Calculated properties

cubic Ca2AuSb (space group Fm-3m, No. 225) was studied in HSE06, where its computed least direct gap equals 0.36 eV, its computed band gap with spin-orbit coupling equals 0.08 eV and its computed least direct gap with spin-orbit coupling equals 0.08 eV.
Within r2SCAN, LiZn(SO4)F (space group Pnma) is found to have a computed least direct gap of 5.53 eV.
SrTi3(BO3)4 (space group C2) was studied in r²SCAN+U, where its computed least direct gap equals 0.77 eV.
Within HSE06, orthorhombic NaAgMoO4 (space group Pnma, No. 62) is found to have a computed least direct gap of 3.99 eV and a computed band gap with spin-orbit coupling of 3.89 eV.
Within HSE06, monoclinic RbScP4O12 (space group C2/c, No. 15) is found to have a computed least direct gap of 6.74 eV.
triclinic C12H18Cd3N12O2S4 (space group P-1, No. 2) was studied in HSE06, where its computed least direct gap equals 4.66 eV and its computed band gap with spin-orbit coupling equals 4.66 eV.
Within HSE06, orthorhombic Rb6Si10O23 (space group Amm2, No. 38) is found to have a computed least direct gap of 6.27 eV and a computed band gap with spin-orbit coupling of 6.17 eV.
Within HSE06, hexagonal CuF3 (space group P6322, No. 182) is found to have a computed least direct gap of 3.69 eV.
PaSBr3 (space group C2/m) was studied in HSE06, where its computed least direct gap equals 2.68 eV, its computed band gap with spin-orbit coupling equals 2.40 eV and its computed least direct gap with spin-orbit coupling equals 2.45 eV.
monoclinic ordered Cd0.5Zn0.5Se (space group Cm, No. 8) was studied in GW (G0W0 from r²SCAN), where its computed least direct gap equals 2.08 eV, its quasiparticle weight at valence top equals 0.78, its quasiparticle weight at conduction bottom equals 0.81, its computed band gap with spin-orbit coupling equals 1.98 eV and its computed least direct gap with spin-orbit coupling equals 1.98 eV. As measured, Cd0.5Zn0.5Se (alloy, F-43m) has a band gap of 2.1 eV (experimental value quoted from Adachi's 2009 compilation).
Rb3LaAc2Te6 (space group C2/m) was studied in r²SCAN+rVV10, where its computed least direct gap equals 2.37 eV and its computed band gap with spin-orbit coupling equals 1.83 eV.
Na2In2GeS6 (space group Cc) (on the r2SCAN+rVV10 structure) was studied in G0W0 from r²SCAN, plus r²SCAN's shift by spin-orbit coupling, where its computed least direct gap equals 4.08 eV. In experiments on it, the band gap is 3.17 eV (powder, 298 K, UV-vis diffuse reflectance).
Within HSE06, monoclinic Hg2IrBr8 (space group C2/m, No. 12) is found to have a computed least direct gap of 0.93 eV.
Within HSE06, orthorhombic Li8P2S (space group Immm, No. 71) is found to have a computed least direct gap of 2.07 eV and a computed band gap with spin-orbit coupling of 2.07 eV.
hexagonal CePuCl6 (space group P-6, No. 174) was studied in HSE06, where its computed least direct gap equals 3.43 eV.
Within PBE0, trigonal Cs3BaPb2Po(CO3)2F3 (space group P3m1, No. 156) is found to have a computed least direct gap of 2.02 eV and a density of 5.48 g/cm³.
Sr3Hf2TiO9 (space group P-3m1) was studied in GW (G0W0 from r²SCAN), where its computed least direct gap equals 5.11 eV, its quasiparticle weight at valence top equals 0.76, its quasiparticle weight at conduction bottom equals 0.77, its computed band gap with spin-orbit coupling equals 4.90 eV and its computed least direct gap with spin-orbit coupling equals 5.09 eV.
rhombohedral FrLaS2 (space group R-3m, No. 166) was studied in r²SCAN+rVV10, where its computed least direct gap equals 2.87 eV, its computed band gap with spin-orbit coupling equals 2.69 eV and its computed least direct gap with spin-orbit coupling equals 2.78 eV.
Within HSE06, tetragonal Sr5B4TeO14 (space group P4/mnc, No. 128) is found to have a computed least direct gap of 4.85 eV, a computed band gap with spin-orbit coupling of 4.69 eV and a computed least direct gap with spin-orbit coupling of 4.85 eV.
monoclinic CuMg2InSe4 (space group Cm, No. 8) was studied in HSE06, where its computed least direct gap equals 1.04 eV.
tetragonal BaSr2BiN (space group P4/mmm, No. 123) was studied in HSE06, where its computed least direct gap equals 0.44 eV, its computed band gap with spin-orbit coupling equals 0.27 eV and its computed least direct gap with spin-orbit coupling equals 0.27 eV.
orthorhombic Na2WO2F4 (space group Pbcn, No. 60) was studied in r2SCAN, where its computed least direct gap equals 4.68 eV and its computed band gap with spin-orbit coupling equals 4.52 eV.
Within r2SCAN, Sr3P4O13 (space group P-1) is found to have a computed least direct gap of 6.14 eV.
Within r²SCAN+rVV10, triclinic C6H4BF3O2 (space group P-1, No. 2) is found to have a computed least direct gap of 4.09 eV.
α-Bi2Te3 was studied in r²SCAN+rVV10, where its computed least direct gap equals 0.70 eV. Experiment gives Bi2Te3 (R-3m) a smallest direct gap of 0.18 eV.
Within HSE06, Ba3ZrTa4O15 (space group P4/mbm) is found to have a computed least direct gap of 3.82 eV, a computed band gap with spin-orbit coupling of 3.81 eV and a computed least direct gap with spin-orbit coupling of 3.81 eV.
monoclinic K3Dy2YTe6 (space group C2/m, No. 12) was studied in r²SCAN+rVV10 (remark: 4f levels left out), where its computed least direct gap equals 2.21 eV, its computed band gap with spin-orbit coupling equals 1.27 eV and its computed least direct gap with spin-orbit coupling equals 2.08 eV.
Within HSE06, OsSe2Cl12 (space group Fdd2) is found to have a computed least direct gap of 1.51 eV.
Within an optimally tuned hybrid with spin-orbit coupling, orthorhombic Ba2InSbSe5 (space group Cmc21, No. 36) (lattice parameters and atomic positions from r2SCAN+rVV10) is found to have a computed least direct gap of 2.21 eV.
Within HSE06, Li2In2SiSe6 (space group Cc) is found to have a computed least direct gap of 2.50 eV. Measurements on it find a band gap of 2.54 eV (powder).
monoclinic KPO3NH3 (space group P21/c, No. 14) was studied in HSE06, where its computed least direct gap equals 6.56 eV and its computed band gap with spin-orbit coupling equals 6.52 eV.
Within r²SCAN+rVV10, orthorhombic ordered Ga0.2Al0.8Sb (space group Imm2, No. 44) is found to have a computed least direct gap of 1.52 eV and a computed band gap with spin-orbit coupling of 1.06 eV. Measurements on Ga0.2Al0.8Sb (alloy, F-43m) find a band gap of 1.49 eV (300 K, cast ingot, p-type 8.6e17 to 2.8e18 cm-3, optical).